Computed values

* Ag2S (space group P21212): r2SCAN+rVV10 (remark: without LO-TO splitting) highest phonon wavenumber at q = 0 (without LO–TO splitting) 287 cm-1
* Cu3ZnAl2 (space group P4/mmm): MACE-MPA-0 (machine-learned potential) (remark: without LO-TO splitting) highest phonon wavenumber at q = 0 (without LO–TO splitting) 296 cm-1
* LaCrO3 (space group Pnma): r2SCAN+U (remark: without LO-TO splitting) highest phonon wavenumber at q = 0 (without LO–TO splitting) 732 cm-1
* TeO2 (space group Fdd2), (001) biaxial strain, ε = +3%: PBEsol (remark: without LO-TO splitting) highest phonon wavenumber at q = 0 (without LO–TO splitting) 707 cm-1; vs lab value: TeO2 (P41212): highest zone-centre phonon = 786 cm⁻¹ (at 85 K, by Raman scattering, on a single crystal)
* MoRu2Zn (space group Fm-3m), under 10 GPa: PBEsol (remark: without LO-TO splitting) highest phonon wavenumber at q = 0 (without LO–TO splitting) 248 cm-1
* Ti3AlC2 (space group P63/mmc): LDA (remark: without LO-TO splitting) highest phonon wavenumber at q = 0 (without LO–TO splitting) 685 cm-1; vs lab value: highest zone-centre phonon = 663 cm⁻¹ (by Raman scattering)
* BaSbH (space group R3m): PBEsol (remark: without LO-TO splitting) highest phonon wavenumber at q = 0 (without LO–TO splitting) 1627 cm-1
* ordered LiMg0.5Zn0.5As (space group P-4m2): PET-OMat-S (machine-learned potential) (remark: without LO-TO splitting) highest phonon wavenumber at q = 0 (without LO–TO splitting) 391 cm-1
* BaMn2Bi2 (space group I4/mmm), at 1.5 GPa: MACE-MPA-0 (machine-learned potential) (remark: without LO-TO splitting) highest phonon wavenumber at q = 0 (without LO–TO splitting) 165 cm-1
* Ni4ZnAl3 (space group P4/mmm): PBEsol (remark: without LO-TO splitting) highest phonon wavenumber at q = 0 (without LO–TO splitting) 358 cm-1
* Zn6TeS4Se (space group Cm): Stillinger-Weber (force field) (remark: without LO-TO splitting) highest phonon wavenumber at q = 0 (without LO–TO splitting) 454 cm-1
* Bi2O2Se (space group I4/mmm), uniaxially strained by -0.5% along [100]: PBEsol (remark: without LO-TO splitting) highest phonon wavenumber at q = 0 (without LO–TO splitting) 433 cm-1
* Tl2NaRhF6 (space group Fm-3m): PBEsol (remark: without LO-TO splitting) highest phonon wavenumber at q = 0 (without LO–TO splitting) 536 cm-1
* Y2NiPdSn (space group Imm2): PET-OMat-S (machine-learned potential) (remark: without LO-TO splitting) highest phonon wavenumber at q = 0 (without LO–TO splitting) 196 cm-1
* Fe2WO6 (space group P42/mnm): r2SCAN+U (remark: without LO-TO splitting) highest phonon wavenumber at q = 0 (without LO–TO splitting) 851 cm-1
* AgScF4 (space group P21/c): r2SCAN (remark: without LO-TO splitting) highest phonon wavenumber at q = 0 (without LO–TO splitting) 558 cm-1
* Sc2HfRu2 (space group P-3m1): PBEsol (remark: without LO-TO splitting) highest phonon wavenumber at q = 0 (without LO–TO splitting) 228 cm-1
* CaPbTe2 (space group P4/mmm): PBEsol (remark: without LO-TO splitting) highest phonon wavenumber at q = 0 (without LO–TO splitting) 152 cm-1
* CoPSe (space group P213), at the lattice parameters of RhPSe: HSEsol+SOC (remark: without LO-TO splitting) highest phonon wavenumber at q = 0 (without LO–TO splitting) 390 cm-1
* PtPdAgMg (space group Pmmm): HSEsol (remark: without LO-TO splitting) highest phonon wavenumber at q = 0 (without LO–TO splitting) 256 cm-1
* In3CrF6 (space group Fm-3m): r2SCAN+U (remark: has imaginary modes; without LO-TO splitting) highest phonon wavenumber at q = 0 (without LO–TO splitting) 507 cm-1
* ordered Cd0.8Hg0.2Se0.2Te0.8 (space group I-4m2): r2SCAN (remark: without LO-TO splitting) highest phonon wavenumber at q = 0 (without LO–TO splitting) 168 cm-1
* KBe2(BO3)F2 (space group R-3c): r2SCAN (remark: without LO-TO splitting) highest phonon wavenumber at q = 0 (without LO–TO splitting) 1313 cm-1
* TaAlW2 (space group Fm-3m): PBEsol (remark: without LO-TO splitting) highest phonon wavenumber at q = 0 (without LO–TO splitting) 312 cm-1
* LiHfRhSn (space group F-43m): PET-OMAD-S (machine-learned potential) (remark: without LO-TO splitting) highest phonon wavenumber at q = 0 (without LO–TO splitting) 383 cm-1
* cubic double perovskite Pb2ScTaO6: r2SCAN (remark: has imaginary modes; without LO-TO splitting) highest phonon wavenumber at q = 0 (without LO–TO splitting) 855 cm-1; vs lab value: highest zone-centre phonon = 823 cm⁻¹ (single crystal, Raman scattering)
* TiMoS2Se2 (space group P-6m2): rVV10 (remark: without LO-TO splitting) highest phonon wavenumber at q = 0 (without LO–TO splitting) 365 cm-1
* Ba(O2)F3 (space group P-1): r2SCAN+rVV10 (remark: without LO-TO splitting) highest phonon wavenumber at q = 0 (without LO–TO splitting) 1660 cm-1
* SrAgSF (space group P4/nmm): r2SCAN (remark: without LO-TO splitting) highest phonon wavenumber at q = 0 (without LO–TO splitting) 317 cm-1
* Sr2Ni2GaGe (space group P4mm): HSE06 (remark: without LO-TO splitting) highest phonon wavenumber at q = 0 (without LO–TO splitting) 226 cm-1
* IrRh7 (space group Fm-3m): HSE06 (remark: without LO-TO splitting) highest phonon wavenumber at q = 0 (without LO–TO splitting) 244 cm-1
* SrCu2SiSe4 (space group I222): r2SCAN (remark: has imaginary modes; without LO-TO splitting) highest phonon wavenumber at q = 0 (without LO–TO splitting) 409 cm-1